DFT results

antifluorite Mg₂Si, under uniaxial strain of -2.25% in the [110] direction, other dimensions fixed / PBEsol / mean distance to the nearest neighbour 2.701 Å / shortest distance from Mg to its first shell of neighbours 2.701 Å / longest distance from Mg to its first shell of neighbours 2.732 Å
cadmium dolomite (MgCdC₂O₆) / G0W0 with the Bethe-Salpeter equation (from r2SCAN) / energy of the lowest direct exciton by G0W0 and the Bethe-Salpeter equation 6.07 eV / theoretical binding energy of the exciton that the optical gap counts 1.64 eV
RbNi2AsP [P4/nmm] / r²SCAN / net moment 0.00 μB/atom
Ru₃WLu₂ [No. 164] / PBE / density 13.53 g/cm³ / cohesive energy 6.41 eV/atom / states at Fermi level 0.29 per eV per atom
GaAs, -1.5% [001] uniaxial strain / PET-OMAD-S+D3(BJ) (machine-learned potential) / volume 21.9 Å³/atom; vs expt.: unstrained GaAs (F-43m): volume 22.59 Å³/atom (diffraction)
system CH₂Br₂ / VASP (PBE-MBD) / lattice energy 41.0 kJ/mol
B2 RhAl [Pm-3m] / LDA / volume 12.9 Å³/atom
SiC [No. 156], -2% [11̄00] uniaxial strain / HSE06 / theoretical band gap 1.25 eV; vs expt.: unstrained SiC (8-layer polytype, P63mc): band gap 2.8 eV (optical)
Mo [Im-3m] / PBE / volume 15.8 Å³/atom; vs expt.: volume 15.58 Å³/atom (diffraction)
Ba4Zr3O10 [I4/mmm], no spin / PBE / density 6.01 g/cm³ / cohesive energy 6.58 eV/atom
GaIr₃Ca₂ [No. 166] / r²SCAN / density 11.32 g/cm³ / energy above competing phases 18 meV/atom / states at Fermi level 0.64 per eV per atom
Ga₂Y [No. 191], at 4 GPa / r²SCAN / resistivity times mean free path, ρλ (in the basal plane) 13.93 10⁻¹⁶ Ω m² / resistivity times mean free path, ρλ (along c) 17.81 10⁻¹⁶ Ω m²
AlInN₂ [No. 156] / GW (G0W0@PBEsol) / theoretical smallest direct gap 1.859 eV; vs expt.: Al0.5In0.5N (alloy, wurtzite, P63mc): optical gap 2.56 eV (film, sputtered on sapphire, degenerate n-type 10^20-10^21 cm-3, Burstein-Moss shifted)
BN [No. 216], ε_biax = +2% in the (111) plane / non-SCC DFTB (tight binding) / theoretical smallest direct gap 8.366 eV; vs expt.: BN (hexagonal (layered), P63/mmc): smallest direct gap 6.42 eV (film, 300 K, photocurrent excitation spectroscopy)
rock-salt KBr [No. 225] / PBEsol / Poisson's ratio (Hill average) 0.277 / longitudinal speed of sound in a polycrystal 3.067 km/s / transverse speed of sound in a polycrystal 1.705 km/s / elastic Debye temperature 172.5 K; vs expt.: Poisson's ratio 0.276 (rock salt, single crystal, 300 K, Hill average of single-crystal constants, ultrasonic pulse), longitudinal speed of sound 3.08 km/s (298 K), transverse speed of sound 1.696 km/s (rock salt, single crystal, 300 K, Hill average of single-crystal constants, ultrasonic pulse), Debye temperature 173 K (single crystal)
HfCuNaS₃ [No. 63] / HSE06 / theoretical least direct gap 1.61 eV; vs expt.: HfCuNaS3 (Pnma): band gap 1.5 eV (powder, diffuse reflectance)
GaP, at the lattice parameters of InP / PBE (remark: without LO-TO splitting) / top optical phonon 250 cm-1; vs expt.: unstrained GaP (zinc blende, F-43m): highest zone-centre phonon 367 cm⁻¹ (Raman spectroscopy)
ilmenite-type SnCaO₃ / the Bethe-Salpeter equation (on r2SCAN's bands) / total oscillator strength of the first bright exciton 2.32 per nm³ / height of the lowest singlet exciton above the lowest triplet 168.6 meV / best-polarised oscillator strength of the first bright exciton 3.5 per nm³ / binding energy of the lowest singlet exciton by the Bethe-Salpeter equation 0.519 eV / height of the first bright exciton above the lowest singlet 61 meV / separation of the lowest singlet from the first that isn't dark 61 meV
ZnCs₂F₄ [No. 62] / r²SCAN / electronic permittivity 2.21 / lowest optical vibration at Γ 25 cm⁻¹ / highest vibration at Γ, with the longitudinal shift 509 cm⁻¹
Ga₂PAs [No. 166], at the lattice parameters of Al₂PAs / MACE-MPA-0 (machine-learned potential) / shear modulus (Hill average) 46.05 GPa / Young's modulus (Hill average) 120.7 GPa / elastic constant C11 165.4 GPa / elastic constant C12 70.49 GPa / elastic constant C13 83.93 GPa / elastic constant C33 146.4 GPa
InAgTe₂ [No. 26] / HSE06 / volume 34.3 Å³/atom; vs expt.: InAgTe2 (I-42d): volume 33.02 Å³/atom (diffraction)
monoclinic NaOH [No. 11], ε_biax = +2.25% in the (010) plane / r²SCAN (remark: doubtful) / hole mass (harmonic mean over directions) 1.465 m_e
Sn₂RhCa [No. 63] / PBE / net moment 0.00 μB/atom
antifluorite Na₂Se [No. 225] / PBE / volume 26.8 Å³/atom; vs expt.: volume 26.31 Å³/atom (diffraction)
ferroelectric SnPS₃ / r²SCAN / density 3.31 g/cm³ / energy above competing phases -31 meV/atom / cohesive energy 3.52 eV/atom; vs expt.: density 3.574 g/cm³ (monoclinic, single crystal, calculated from X-ray cell)
Co₃Cs₂S₄ [No. 72] / r2SCAN+rVV10 / energy of formation -0.86 eV/atom
PdCs₂Sb₂ [No. 63] / r2SCAN+rVV10 / density 5.32 g/cm³ / energy above competing phases -40 meV/atom / cohesive energy 2.94 eV/atom
ScNaO₂ [No. 141] / HSE06 / energy of formation -2.88 eV/atom
AlI₃ [No. 14] / r2SCAN+D4 / density 3.98 g/cm³ / energy above competing phases -201 meV/atom; vs expt.: density 3.98 g/cm³ (288 to 298 K)
cubic Sr₂Si / HSE06@PBE / theoretical smallest direct gap 0.800 eV
Ca2N [R-3m], +1.5% biaxial strain in the (0001) plane / PBEsol / lowest optical phonon at the zone centre (negative if imaginary) 166.2 cm⁻¹
Th₂LiCCl₂ [No. 164], face: (0 0 1) / PET-OMat, on slabs that it relaxed and DFT didn't / mean surface energy of the equilibrium shape, from slabs that a learned potential alone relaxed 0.43 J/m² / share of the equilibrium shape on its main form of face, from slabs that a learned potential alone relaxed 47 % / flatness of the equilibrium shape, from slabs that a learned potential alone relaxed 2.28 / elongation of the equilibrium shape, from slabs that a learned potential alone relaxed 1 / sphericity of the equilibrium shape, from slabs that a learned potential alone relaxed 0.82 / share of the equilibrium shape on {001}, from slabs that a learned potential alone relaxed 47 %